[PBE+D3(BJ)] beta-GaS (space group P6₃/mmc), sheet, 1 layer: cleavage energy Ecl = 0.29 J m⁻²
[at 1064 nm, r2SCAN carried to HSE06's gap by Miller's rule] trigonal PON (space group P3₂), wavelength: 1064: maximum phase-matched effective nonlinear coefficient at 1064 nm = 0.36 pm/V, NLO FOM d²/n³ (phase-matched, 1064 nm) = 0.02 pm²/V², d_powder(1064 nm) = 1.30 pm/V, largest second-harmonic d coefficient for all-parallel polarisations at a fundamental wavelength of 1064 nm = 1.74 pm/V
[Vashishta (force field)] β-cristobalite SiO₂ (space group I4̄2d), -2% uniaxial strain along [001]: strain energy Es = 0.835 meV per atom, σ (uniaxial, tension positive) = -0.903 GPa
[DFT (PBEsol)] trigonal MgBeSe₂ (space group P3m1): Debye temperature derived from elastic moduli = 300.1 K
[DFT (PBEsol)] body-centered cubic Nb: cell volume per atom = 17.5 Å³/atom; vs observed: volume 17.98 Å³/atom (diffraction)
[DFT (r2SCAN)] orthorhombic Re₂FeCoSi₂ (space group Ama2): ρ_calc = 12.95 g cm⁻³, cohesive energy Ec = 5.85 eV per atom, density of states at the Fermi energy = 0.37 per eV per atom
[DFT (r2SCAN)] rhombohedral CsCd₃ScTe₅ (space group R3m): ρ_calc = 5.33 g cm⁻³, decomposition energy (negative if stable) = 32 meV per atom, cohesive energy Ec = 2.84 eV per atom
[DFT (PBEsol)] T2-MgAl₂C₂, +2% uniaxial strain along [11-20]: lattice constant a = 3.374 Å, lattice constant c = 5.760 Å, ρ_calc = 2.953 g cm⁻³, mean nearest-neighbour (NN) spacing = 2.093 Å, shortest bond length from Mg to its first coordination sphere = 2.440 Å, longest center-to-vertex distance in the Mg coordination polyhedron = 2.819 Å; vs observed: unstrained MgAl2C2 (P-3m1): a = 3.368 Å